Formula & Symmetry & Case & Method & Result & observed \\
\hline
SiI3 & R-3 & - & r²SCAN+rVV10 & Si 3p orbital occupancy per atom 2.4; I 5p orbital occupancy per atom 5.1; centroid of the occupied I 5p PDOS (E$_{VBM}$ = 0) -1.44 eV & - \\
WMoB2 & Amm2 & - & r²SCAN & DOS(E$_{F}$) 0.40 per eV per atom & - \\
C$_{13}$H$_{15}$Cl$_{2}$NO$_{3}$Ru & P$\bar{1}$, no. 2 & - & r²SCAN+SOC & valence-band spin splitting Δ$_{v}$ 0.00 meV; k-linear spin-splitting coefficient of the valence band 0.00 eV Å; conduction band spin-splitting energy 0.00 meV; linear spin-splitting coefficient of the conduction band 0.00 eV Å & - \\
Hf1 Zn5 Zr6 & Immm, no. 71 & - & r²SCAN & ρλ product along the least favorable axis 23.2 ×10⁻¹⁶ Ω m² & - \\
Bi3 Sr2 & Immm, no. 71 & - & r²SCAN+rVV10 & Re(ε) at 633 nm 3.4; dielectric loss factor ε″ at 633 nm wavelength 15 & - \\
Cl7 P1 & P$\bar{4}$2$_{1}$m, no. 113 & - & r²SCAN+rVV10 & d$_{NN}$(P–Cl) 1.96 Å; Cl–Cl nearest-neighbor distance 2.30 Å & - \\
Nb1 S2 & R$\bar{3}$m, no. 166 & -1.5% biaxial strain in (0001), no Poisson relaxation & rVV10 & minimum optical phonon frequency ω$_{min}$ at the Γ point (imaginary modes negative) 210.3 cm^-1 & - \\
Al2 As4 B1 Ga1 & P3m1, no. 156 & - & PET-OMAD-S (machine-learned potential) & minimum optical phonon frequency ω$_{min}$ at the Γ point (imaginary modes negative) 48.49 cm^-1 & - \\
C$_{18}$H$_{16}$S$_{2}$ & P2$_{1}$/c, no. 14 & - & SevenNet-l3i5+D3(BJ) (machine-learned potential) & volume per atom 9.9 A^3/atom & volume = 10.58 Å³/atom (300 K, diffraction) \\
Ba2 C6 Ca1 N6 O6 & R$\bar{3}$, no. 148 & nitrogen antisite on the oxygen site & HSE & (+1/0) charge transition level above the VBM 0.84 eV; (+1/0) charge transition level below the CBM 5.19 eV; (0/-1) charge transition level above the VBM 2.90 eV; (0/-1) charge transition level below the CBM 3.13 eV & - \\
Ag1 Cr1 Nb2 & P4/mmm, no. 123 & - & vdW-DF3-opt2 & volume per atom 16.3 A^3/atom & - \\
Cu1 Ga2 La1 Pd2 & Cmmm, no. 65 & - & r²SCAN & Re(ε) at 633 nm -5.1; dielectric loss factor ε″ at 633 nm wavelength 13 & - \\
Ir1 Mg6 Pt5 & Cmmm, no. 65 & - & r²SCAN & imaginary part of the interband dielectric function at 0.5 eV 48; imaginary part of the interband dielectric function at 0.75 eV 24; imaginary part of the interband dielectric function at 1 eV 26; imaginary part of the interband dielectric function at 1.25 eV 28; imaginary part of the interband dielectric function at 1.5 eV 24; imaginary part of the interband dielectric function at 2 eV 16 & - \\
RbNaScCl5 & C2/c & - & r²SCAN+rVV10 & d$_{NN}$(Sc–Cl) 2.46 Å; d$_{NN}$(Na–Cl) 2.62 Å; d$_{NN}$(Rb–Cl) 3.24 Å & - \\
ordered InP$_{0.8}$As$_{0.2}$ & I$\bar{4}$, no. 82 & - & DD-RSH-CAM & calculated smallest direct gap 1.108 eV & - \\
Na1 O2 Ta1 & P$\bar{6}$m2, no. 187 & temperature: 300 & Boltzmann equation in PET-MAD, on a structure that the potential relaxed and DFT didn't & κ$_{C}$/(κ$_{P}$ + κ$_{C}$) at 300 K (phonon BTE, ML potential) 0.00 %; MLIP-BTE ratio of four-phonon to total scattering for heat-conducting modes at T = 300 K 8.0 %; phonon MFP at 50% of cumulative κ$_{L}$ at 300 K from the Boltzmann transport equation with an MLIP 68.2 nm; lattice thermal conductivity κ$_{a}$ at 300 K (Boltzmann transport, ML potential) 61.51 W/m-K; b-axis lattice thermal conductivity at 300 K (machine-learned interatomic potential, phonon BTE) 61.51 W/m-K; c-axis lattice thermal conductivity at 300 K from the Boltzmann transport equation with a machine-learned potential 8.47 W/m-K & - \\
SrCeO3 & Pnma & (100) surface & r²SCAN & surface energy per unit area 0.96 J m-2 & - \\
Mg4Co3PtSb4 & P-43m & - & DFT-LDA & calculated electronic band gap 0.00 eV & - \\
La3YAu2 & Pmc21 & - & r²SCAN & DOS(E$_{F}$) 0.84 per eV per atom & - \\
C$_{12}$H$_{12}$Cl$_{2}$CoN$_{2}$ & P$\bar{1}$, no. 2 & - & r²SCAN+rVV10 & energy above hull (E$_{hull}$) 182 meV atom⁻¹; E$_{coh}$ per atom 4.90 eV/atom; crystal density 1.68 g/cm³ & - \\
Ca1 O8 Pb1 W2 & I$\bar{4}$, no. 82 & - & r²SCAN & crystal density 7.31 g/cm³; energy above the convex hull of competing phases 12 meV atom⁻¹; E$_{coh}$ per atom 6.10 eV/atom & - \\
O7 Sr3 Zr2 & I4/mmm, no. 139 & - & r²SCAN & C11 290 GPa; C12 59.7 GPa; C13 76.3 GPa; C33 260 GPa; C44 67.2 GPa; C66 67.0 GPa & - \\
Cmmm Nb$_{5}$B$_{6}$(010) on Pm$\bar{3}$m NbRh$_{3}$(110) & - & - & r²SCAN+rVV10 & interfacial work of separation 5.22 J m-2; minimum interfacial distance 2.28 Å; work function difference (Nb$_{5}$B$_{6}$ minus NbRh$_{3}$) -0.155 eV & - \\
Nb1 Rb3 Se2 Te2 (010) surface & Fmm2, no. 42 & - & r²SCAN+rVV10 & surface energy per unit area 0.27 J m-2 & - \\